Calculated properties

Ba2AuP (barium gold phosphide) (Fm-3m, no. 225) by r²SCAN → magnetization M 0.00 Bohr magnetons per atom
intermetallic Fe2Ni3 (C2/m, no. 12) by r²SCAN → magnetization M 1.59 Bohr magnetons per atom; vs experiment: Fe0.4Ni0.6 (alloy, Fm-3m): saturation moment per atom = 1.5 μB (magnetisation)
CoPdH2 (cobalt palladium hydride) (C2/m, no. 12) by r²SCAN → magnetization M 0.00 Bohr magnetons per atom
epsilon-FeSi (P213, no. 198) by PBE+D3 → magnetization M 0.00 Bohr magnetons per atom; vs experiment: FeSi (phase not stated): saturation moment per atom = 0.1 μB (5 K, disordered alloy, per Fe atom, magnetisation measurements)
Rh5Co (P4/mmm), -3% uniaxial strain along [001] by GGA-PBEsol → magnetization M 0.00 Bohr magnetons per atom
intermetallic Fe6Ga (R-3m, no. 166) by HSE → magnetization M 2.34 Bohr magnetons per atom
Ho4MgS7 (holmium magnesium sulfide) (Cm, no. 8) by r2SCAN+rVV10 (remark: 4f moments left out) → magnetization M 0.00 Bohr magnetons per atom
Ag2ReCl7 (C2/c) by r2SCAN+rVV10 → magnetization M 0.20 Bohr magnetons per atom